Simulation summary

Crystal  Space group  Functional  Result  experimental value
SnIF  Pnma  HSE06 hybrid DFT  theoretical direct gap Eg^dir 2.82 eV  -
cubic ZrCu2Zn  Fm-3m  PET-OMAD-S (machine-learned potential)  atomic volume 14.3 Å³/atom  volume = 14.75 Å³/atom (diffraction)